Calculated properties

1. YRhGa (space group Pnma): r²SCAN magnitude of the Ga quadrupole coupling constant 23.5 MHz, max. NQR freq. (Ga) 11.8 MHz
2. B4CO4 (space group I-4): DFT-LDA V/N 7 A^3/atom
3. rock-salt SrSe, Sr vacancy (V(Sr)), in the growth that favours it most: r²SCAN+rVV10 with HSE06 band edges energy of formation for net charge +2 with the electron chemical potential at the VBM 2.24 eV, energy of formation for net charge -1 with the electron chemical potential at the VBM 3.28 eV, energy of formation for net charge -2 with the electron chemical potential at the VBM 4.27 eV
4. calcium gallium telluride (CaGa2Te4) (space group I422): r²SCAN+rVV10 Pugh's ductility index (B/G) 1.86, longitudinal acoustic velocity 3.20 km/s, transverse acoustic velocity 1.79 km/s, mean sound velocity vm 2.00 km/s, Debye temperature (ΘD) 189 K, minimum phonon thermal conductivity 0.38 W/(m·K)
5. y-Y2Si2O7, (012)-oriented surface: r²SCAN surface energy 1.2 J/m2
6. bismuth zirconium niobium oxide (BiZrNbO6) (space group P-31c): HSE calculated band gap 3.0 eV
7. α-MnNaO2, (10-1)-oriented surface: r²SCAN+U ΔE_H* (anion site) 0.49 eV
8. intermetallic TaCo2Al5 (space group I4/mmm), (100)-oriented surface, 7.8 Å film: HSE03 density of electronic states g(E) within roughly 0.2 eV on either side of the Fermi level 0.523 states/eV per atom
9. barium silver fluoride (BaAg7F12) (space group Im-3): r²SCAN Curie point Tc 193 K, MFA critical temperature Tc 338 K, paramagnetic Curie–Weiss temperature 338 K, magnon bandwidth W 665 meV
10. intermetallic Pd5Cu2In (space group I4/mmm): r²SCAN unscreened plasma frequency 4.52 eV, root-mean-square Fermi velocity 4.48 ×10⁵ m/s, electrical resistivity times electron MFP 12.0 ×10⁻¹⁶ Ω m², ωp,min 4.39 eV, highest plasma frequency ωp in any direction 4.78 eV, electrical resistivity times electron mean free path (ρ·λ) for transport along the best axis 12.0 ×10⁻¹⁶ Ω m²
11. intermetallic MnNi14Cu (space group P4/mmm): r²SCAN magnetic moment per atom 0.8 μB per atom
12. calcium yttrium cobalt carbide (Ca2Y3Co5C5) (space group P42), double counting: fixed, bands: r2scan, kelvin: 600: r²SCAN+DMFT at 600 K with a fixed double counting magnetic-ion PDOS normalized to the total DOS at the poorer DMFT gap edge (0 when the gap is absent or determined by a wide band) 0.00 %
13. LaInS3 (space group Pnma), self-trapped electron: r²SCAN (remark: no self-trapped carrier was found) stabilisation energy of the self-trapped state 0.00 eV
14. intermetallic Mn5Sn7 (space group I4mm): r²SCAN (remark: metallic, and in good metals electrons carry most of the heat) Pugh's ductility index (B/G) 1.69, longitudinal acoustic velocity 3.66 km/s, transverse acoustic velocity 2.11 km/s, mean sound velocity vm 2.34 km/s, Debye temperature (ΘD) 251 K, minimum phonon thermal conductivity 0.57 W/(m·K)
15. SnCd3S3Te (space group R3m): LC-ωPBE lowest zone-center optical phonon frequency (negative if imaginary) 54.88 cm^-1
16. AgMg(110) on a Si-terminated Mo3Si(110) (A15 type) substrate: r²SCAN+rVV10 work of separation 2.19 J/m2, Wad (capped at 2γ_metal) 2.18 J/m2, θc 0 degrees, interfacial distance 1.87 Å
17. PSeCl (space group C2/m): r²SCAN + spin-orbit coupling valence-band spin splitting 0.00 meV, valence-band spin-splitting coefficient α 0.00 eV Å, SOC-induced conduction-band spin splitting 0.00 meV, coefficient α of the linear-in-k spin splitting in the conduction band 0.00 eV Å
18. scandium aluminum oxide (Sc6Al2O) (space group Fm-3m): optPBE-vdW density of electronic states g(E) within roughly 0.2 eV on either side of the Fermi level 1.025 states/eV per atom
19. CoTlAsCl6 (space group P312): r²SCAN+U+rVV10 shifted to the HSE06 gap zero-frequency electronic refractive index 2.03, high-frequency dielectric constant ε∞ 4.12, n(589 nm) 2.11, optical birefringence (λ → ∞) 0.004, birefringence (λ = 589 nm) 0.007, Abbe number 17
20. I-42d AgAlTe2(110) on Fm-3m PbSe(110): r²SCAN+rVV10 with HSE06 band edges valence band step from the substrate to the film -0.21 eV
21. body-centered cubic Sr: optB88-vdW V/N 52 A^3/atom; vs lab value: Sr (Fm-3m): volume 56.32 Å³/atom (diffraction)
22. GaSiO3 (space group P1): HSE formation enthalpy -2.3 eV atom⁻¹
23. weberite-type TaY3O7 (space group C2221), Ta on the Y site (Ta(Y)), site 8c at 0.23 0.27 0.26: r²SCAN with HSE06 band edges (remark: further charges may be stable) trap level Et − Ev (0/+2) 3.87 eV, trap depth Ec − Et (0/+2) 1.28 eV, trap level Et − Ev (-3/0) 4.35 eV, trap depth Ec − Et (-3/0) 0.80 eV, trap level Et − Ev (-4/-3) 4.43 eV, trap depth Ec − Et (-4/-3) 0.72 eV
24. Chevrel-phase Mo6ErSe8: r²SCAN incompressibility 82 GPa